DFT results

DFT-r2SCAN predicts that Sr2Cu2ZrS5 (C2/m) has a hole effective mass along [010] of 0.44 m_0, a hole effective mass at 6° from the c axis of 1.3 m_0 and an effective hole mass along a direction tilted 6° from the normal to the b–c plane of 1.9 m_0.
rVV10 predicts that triclinic C$_{40}$H$_{60}$N$_2$O$_6$ (P-1) (at a pressure of 1 GPa) has an a of 4.796 angstrom, a lattice parameter b of 10.43 angstrom, a c of 16.32 angstrom, a density of 1.372 g/cm^3, an average nearest-neighbor distance of 1.128 angstrom and a d$_{min}$(N–first shell) of 1.366 angstrom. In experiments on C40H60N2O6 (P-1), a = 5.097, b = 10.746, c = 16.604 Å (single crystal, 120 K, single-crystal X-ray diffraction, on the paper's own axes).
DFT-r2SCAN predicts that Y3Pd2Zn7 (R-3m) has a reflectance (λ = 450 nm) of 37 %, a reflectance (λ = 550 nm) of 57 %, a reflectance (λ = 633 nm) of 69 % and a reflectance (λ = 650 nm) of 71 %.
DFT-r2SCAN gives triclinic RbAc(SO$_4$)$_2$ (P-1) a theoretical VBM–CBM gap of 6.65 eV.
DFT-PBEsol gives CsAcTe2 (R-3m) a θ$_D$^el of 143.1 K.
HSEsol predicts that monoclinic BaAs$_2$ (P2$_1$/m) has a V/N of 27.9 A^3/atom. When BaAs2 (Pc) is measured, the volume is 28.99 Å³/atom (diffraction).
DFT-r2SCAN predicts that Ti3V3Ga2 (R32) (remark: metallic, and in good metals electrons carry most of the heat) has a Pugh's ratio B/G of 1.76, a longitudinal sound velocity of 6.04 km/s, a speed of sound (transverse waves) of 3.44 km/s, an average speed of sound of 3.82 km/s, a Debye characteristic temperature of 460 K and a κ$_{min}$ of 1.2 W/mK.
a dielectric-dependent hybrid + spin-orbit coupling gives a BiY0.75Al0.25O3/BaSnO3 heterostructure, strained to LaInO3 (001) a valence band offset ΔE$_v$ (positive if lower in BaSnO$_3$) of 1.275 eV, a theoretical bandgap of BiY0.75Al0.25O3 of 3.546 eV and a theoretical bandgap of BaSnO$_3$ of 3.041 eV.
DFT-r2SCAN predicts that tetragonal Dy$_2$MgSi$_2$ (P4/mbm) (remark: 4f moments left out) has a net magnetization of 0.00 μ_B/atom.
DFT-r2SCAN gives cubic ScMg$_3$ (Fm-3m) a Mg–Mg nearest-neighbor distance of 3.08 angstrom and a d$_{NN}$(Sc–Mg) of 3.08 angstrom.
r2SCAN+rVV10 predicts that the (013) face of orthorhombic Bi$_4$Se$_3$S$_3$ (Pmc2$_1$) has a surface energy per unit area of 0.37 J m⁻².
DFT-HSE06 gives L12-ordered Fe$_3$Pt ((111) in-plane biaxial strain of -1.5%) a mean density of states in a window of roughly ±0.2 eV centred on E$_F$ of 0.325 states/eV per atom, a spin polarization around the Fermi energy of -49.37 % and a maximum atom-resolved spin moment of 3.302 μ_B. Measurements on unstrained Fe3Pt (Cu3Au type, Pm-3m) find an ordered moment of 2.7 μB (for Fe, 4.2 K, atomically ordered).
DFT-r2SCAN gives non-crystalline Fe$_{0.57}$Co$_{0.11}$Si$_{0.16}$P$_{0.16}$ (remark: a learned potential made the glass) a density of 6.837 g/cm^3, an average coordination number Z of 11.815, a mean bond length of 2.536 angstrom and an energy of formation from the elements of -0.150 eV atom⁻¹.
DFT-r2SCAN gives monoclinic monostrontium ruthenate (P2$_1$/m) (600 K) a median speed of heat-carrying phonons along the lowest-κ direction of 2.0 km/s and a κ-weighted median phonon lifetime for transport along the least conductive direction of 6.0 ps.
DFT-HSE06 gives orthorhombic CsMg(NH)(NH$_2$) (Pnma) a theoretical VBM–CBM gap of 3.06 eV.
r2SCAN+rVV10 gives monoclinic RbGaBr$_3$ (P2$_1$/c) an energy separation between the two highest valence bands of 0.00 eV.